Simulation summary

Calculations on orthorhombic RuPo2 in Pbcn with r²SCAN+rVV10 yield a mean atomic volume of 25.7 Å3/atom.

Calculations on 2H-SiC in P63mc with PET-MAD-S 1.6+D3(BJ) (machine-learned potential) yield a mean atomic volume of 10.3 Å3/atom. As measured, SiC (P63mc) has a volume of 10.34 Å³/atom (diffraction).

With PBEsol, we obtain for tetragonal Sc2AlN3 (scandium aluminum nitride) in I4/mmm a mean atomic volume of 10.3 Å3/atom.

Calculations on CaRh2P2 in I4/mmm with PET-OMat-S (machine-learned potential) yield a mean atomic volume of 15.8 Å3/atom.

Calculations on tetragonal Rb2LiYBr6 (rubidium lithium yttrium bromide) in I4/m with r2SCAN yield a mean atomic volume of 32.7 Å3/atom.

With r2SCAN, we obtain for orthorhombic Li6TiSi2O9 in Cmc21 a mean atomic volume of 10.2 Å3/atom.

Calculations on trigonal LiCu3Ga2 intermetallic in P-3m1 with r2SCAN yield a mean atomic volume of 12.7 Å3/atom.

Calculations on orthorhombic arsenic dioxide in Pnma with r²SCANh yield a mean atomic volume of 13.9 Å3/atom. In experiments on AsO2 (Pnma), the volume is 13.63 Å³/atom (diffraction).

Calculations on cubic Laves phase SrRh2 with PBE yield a mean atomic volume of 19.4 Å3/atom.

With r²SCAN+rVV10, we obtain for hexagonal NaTaTe2 (sodium tantalum telluride) in P63/mmc a mean atomic volume of 24.8 Å3/atom.

Calculations on orthorhombic Rb4RaAs2 (rubidium radium arsenide) in Pnma with r²SCAN+rVV10 yield a mean atomic volume of 41.0 Å3/atom.

Calculations on wurtzite MgS in P63mc with LDA yield a mean atomic volume of 21.8 Å3/atom. Experiment gives MgS (Fm-3m) a volume of 17.61 Å³/atom (diffraction).

Calculations on tetragonal BeCoCl4 (beryllium cobalt chloride) in I-4 with r²SCAN+U yield a mean atomic volume of 23.7 Å3/atom.

With r2SCAN, we obtain for tetragonal Sc2Co intermetallic in I4/mcm a mean atomic volume of 18.5 Å3/atom. As measured, it has a volume of 19.04 Å³/atom (diffraction).

With r2SCAN, we obtain for cubic PtZnGa intermetallic in F-43m a mean atomic volume of 17.2 Å3/atom.

With r2SCAN, we obtain for tetragonal W3P (tungsten phosphide) in I-42m a mean atomic volume of 14.5 Å3/atom.

With r2SCAN, we obtain for Li3WO3N in R3m a mean atomic volume of 11.4 Å3/atom.

With r²SCAN+D4, we obtain for monoclinic H6Si2O in P21 a mean atomic volume of 11.7 Å3/atom. Experiment gives H6Si2O (P212121) a volume of 13.08 Å³/atom (diffraction).

With PBE, we obtain for Zn4N2IBr in P21 a mean atomic volume of 19.7 Å3/atom.

With CHGNet 0.3.0 (machine-learned potential), we obtain for B1 scandium nitride (-1.2% isotropic strain within the (001) plane) a mean atomic volume of 11.4 Å3/atom. In the lab, unstrained ScN (Fm-3m) shows a volume of 11.39 Å³/atom (diffraction).

With PBE, we obtain for trigonal NaCaPt2P2 (sodium calcium platinum phosphide) in P-3m1 a mean atomic volume of 20.5 Å3/atom.

With rigid-ion Morse (force field), we obtain for geikielite (magnesium titanate) in R-3 (P = 7.5 GPa) a mean atomic volume of 10.1 Å3/atom. Experiment gives MgTiO3 (R-3) at ambient pressure a volume of 10.26 Å³/atom (diffraction).

With optB86b-vdW, we obtain for tetragonal Li3Cu6Cl5 (lithium copper chloride) in P4/mmm a mean atomic volume of 16.1 Å3/atom.

With rev-vdW-DF2, we obtain for TaPd2 in Immm a mean atomic volume of 15.7 Å3/atom. In experiments on it, the volume is 15.36 Å³/atom (diffraction).